First-principles data

AlInSiO4 (No. 14) was studied in r2SCANh, where its calculated Eg^dir equals 3.62 eV and its theoretical density equals 3.70 g/cm³.
WPoOCl6 (No. 5) was studied in hybrid DFT (HSE06), where its calculated Eg^dir equals 0.62 eV.
Within HSE06+D3, ordered CuI0.75Br0.25 (No. 215) is found to have a calculated Eg^dir of 2.50 eV, a theoretical density of 5.83 g/cm³ and an energy relative to competing phases of 7 meV atom⁻¹.
thallium silver zinc telluride (TlAgZn3Te5) (No. 1) was studied in hybrid DFT (HSE06), where its calculated Eg^dir equals 1.06 eV.
Within hybrid DFT (HSE06), Mo2WSe4S2 (No. 38) is found to have a calculated Eg^dir of 1.94 eV.
When WS2 (P63/mmc) is measured, the smallest direct gap is 1.97 eV (roughly, as the A exciton's energy, at an unstated temperature, by spectroscopic ellipsometry, on exfoliated multilayer flakes). Within hybrid DFT (HSE06), tungstenite (WS2) (No. 194) is found to have a calculated Eg^dir of 2.29 eV.
Within hybrid DFT (HSE06), cesium gold arsenide (CsAu2As) (No. 141) is found to have a calculated Eg^dir of 1.89 eV.
rubidium sodium aluminum phosphide (Rb2NaAlP2) (No. 72) was studied in hybrid DFT (HSE06), where its calculated Eg^dir equals 2.46 eV.